{"formula": "Zn2Pt2Rh2VNb", "sg": "C222", "xc": "r2SCAN", "near-Fermi-level density of states (DOS, window half-width ≈ 0.2 eV) [states/eV per atom]": 0.402, "spin polarization near the Fermi level [%]": 13.39, "maximum site-projected spin moment [μB]": 1.127}
{"formula": "NpRbH2Br8", "sg": "P-1", "xc": "r2SCAN+rVV10", "conduction-band effective mass [m_e]": 17.00}
{"formula": "Cu2ZnSnSe4", "sg": "I-42m", "measured": "volume = 22.93 Å³/atom (diffraction)", "xc": "LDA", "average volume per atom [Å3/atom]": 21.9}
{"formula": "W8SrBa7N24", "sg": "P1", "case": "(-1 1 1) surface plane", "xc": "r2SCAN", "remark": "may be polar", "specific surface energy [J m⁻²]": 0.62}
{"formula": "Al2Ca5P6", "sg": "Pbam", "case": "electrons in the conduction band", "xc": "HSE06+SOC", "thermopower at 300 K for a doping level of 1e+18 cm⁻³ [uV/K]": -463, "thermopower at 300 K for a doping level of 1e+19 cm⁻³ [uV/K]": -270, "thermopower at 300 K for a doping level of 1e+20 cm⁻³ [uV/K]": -114, "thermopower at 300 K for a doping level of 1e+21 cm⁻³ [uV/K]": -11}
{"formula": "Zn6TeS5", "sg": "P31m", "xc": "Stillinger-Weber (force field)", "bulk modulus B0 [GPa]": 76}
{"formula": "Zn3SnS4", "sg": "P-43m", "xc": "HSE06", "conduction-band effective mass [m_e]": 0.40}
{"formula": "MnInF5", "sg": "C2/c", "xc": "r2SCAN+U", "remark": "elastically unstable", "stiffness coefficient c11 [GPa]": 133, "stiffness coefficient c12 [GPa]": 13.0, "stiffness coefficient c13 [GPa]": 52.4, "stiffness coefficient c22 [GPa]": 126, "stiffness coefficient c23 [GPa]": 45.9, "stiffness coefficient c33 [GPa]": 105}
{"formula": "ammonium fluoride (NH4F)", "sg": "P6_3mc", "xc": "r2SCAN+rVV10", "energy spacing of the two uppermost valence bands [eV]": 0.00}
{"formula": "non-crystalline ITZO (Sn:Zn:In = 75:14:11)", "xc": "r2SCAN+rVV10", "remark": "a learned potential made the glass", "electronic dielectric constant": 4.37, "static relative permittivity": 15.7}
{"formula": "fergusonite YNbO4", "sg": "C2/c", "case": "Mn substituting for Nb, 1 in 4", "measured": "undoped YNbO4 (monoclinic fergusonite, C2/c): band gap = 4.55 eV (powder, UV-vis diffuse reflectance)", "xc": "HSE06", "calculated largest gap near EF [eV]": 3.493, "calculated HOMO-LUMO gap [eV]": 3.493, "net spin magnetisation per cell [μB]": 2, "maximum site-projected spin moment [μB]": 1.705}
{"formula": "CuZrSbO5", "sg": "P21/c", "xc": "r2SCAN+rVV10", "ΔHf [eV/atom]": -2.14}
{"formula": "AgLaCa2Te4", "sg": "P2/m", "xc": "r2SCAN+rVV10", "energy spacing of the two uppermost valence bands [eV]": 0.14}
{"formula": "GeSi7", "sg": "P-43m", "case": "(110) surface, ending in GeSi3 over 4 Si", "xc": "r2SCAN", "WF [eV]": 5.13}
{"formula": "NaSr2PuO6", "sg": "P21/c", "xc": "r2SCAN+U", "electron occupation of the 6d subshell per plutonium atom": 1.7, "centroid of the occupied Pu 6d PDOS (E_VBM = 0) [eV]": -3.04, "electron occupation of the 5f subshell per plutonium atom": 4.7, "centroid of the occupied Pu 5f PDOS (E_VBM = 0) [eV]": -1.72, "electron occupation of the 2p subshell per oxygen atom": 4.8, "centroid of the occupied O 2p PDOS (E_VBM = 0) [eV]": -1.75}
{"formula": "Ta2FeGaO8", "sg": "Cm", "xc": "HSE06", "total magnetic moment per atom [μ_B/atom]": 0.42}